| Element | Atomic electron affinity (eV) |
|---|---|
| potassium | 0.50 |
| calcium | 0.025 |
| scandium | 0.18 |
| titanium | 0.076 |